ordered Si0.5Ge0.5 in Fmmm, No. 69 was studied in M06-SX, where its volume equals 22 Å³/atom.

Within r²SCAN+D3(BJ), TaWV2S8 in Pmm2 (no spin) is found to have a volume of 18 Å³/atom.

BiGaS3 in P2_1/m, No. 11 was studied in r²SCAN+rVV10, where its volume equals 26 Å³/atom.

Within SOGGA11, Nb2MoIr in Fm-3m, No. 225 is found to have a volume of 16 Å³/atom.

Bi2Ti4O11 in C2/m, No. 12 (-1% uniaxial strain along [010]) was studied in GGA-PBEsol, where its volume equals 12 Å³/atom. When unstrained Bi2Ti4O11 (C2/m) is measured, the volume is 12.24 Å³/atom (diffraction).

Cs3K2AgSb2 in R-3m, No. 166 (-4.5% biaxial strain in the (0001) plane) was studied in PET-OMAD-S (machine-learned potential), where its volume equals 37 Å³/atom.

Within r²SCAN, Y3Al5 in Pnma, No. 62 is found to have a volume of 22 Å³/atom.

La4IrCd6Sn6 in Im-3m was studied in GGA-PBEsol, where its volume equals 24 Å³/atom.

Within vdW-DF3-opt2, RuB2 in R-3m, No. 166 is found to have a volume of 9 Å³/atom. Experiment gives RuB2 (Pmmn) a volume of 8.97 Å³/atom (diffraction).

Within r²SCAN+rVV10, ZnGa2Cl6 in C2/c is found to have a volume of 26 Å³/atom.

Cs2LaLuS4 in P-3m1, No. 164 was studied in TM, where its volume equals 29 Å³/atom.

Within HISS, Zr4Cr2Ti5Mn in Amm2 is found to have a volume of 17 Å³/atom.